DFT results

Crystal & Symmetry & Case & Theory & Result & experimental value \\
\hline
C₂N₄O₄Te₃ & C2/c & - & HSE06+D3 & theoretical E_gap 1.3 eV & - \\
ScLaSi₃ & Cmcm & - & r²SCAN & average volume of lanthanum atoms by Bader partitioning 21.5 Å3; average volume of scandium atoms by Bader partitioning 12.6 Å3; average volume of silicon atoms by Bader partitioning 22.4 Å3 & - \\
K₂CsAs & Fm3̄m & - & r2SCAN+rVV10 & energy offset between the first and second valence bands 0.00 eV & - \\
Bi₂Pb₃Po₂S₄ & R3̄m & - & r2SCAN+rVV10 & distance to the convex hull 2 meV atom⁻¹; energy of cohesion 3.36 eV atom⁻¹; D_calc 8.18 g/cm^3; formation energy per atom including spin-orbit coupling -0.369 eV atom⁻¹ & - \\
PdAu6Ga & I4/mmm & - & r²SCAN & C11 177 GPa; C12 154 GPa; C13 132 GPa; C33 163 GPa; C44 30.0 GPa; C66 53.4 GPa & - \\
C₆H₁₂PN₃ & R3m & - & r2SCAN+rVV10 & mean atomic volume 8 Å³ per atom & volume 8.23 Å³/atom (100 K, diffraction) \\
AuKRbAs & P2₁/m & -0.75% biaxial strain parallel to (010) & SG4 & theoretical min. direct gap 0.908 eV & - \\
SrLa4Mg5 & P4/mmm & - & r²SCAN & ρλ along the worst axis 32.4 ×10⁻¹⁶ Ω m²; transport spin polarization -2 % & - \\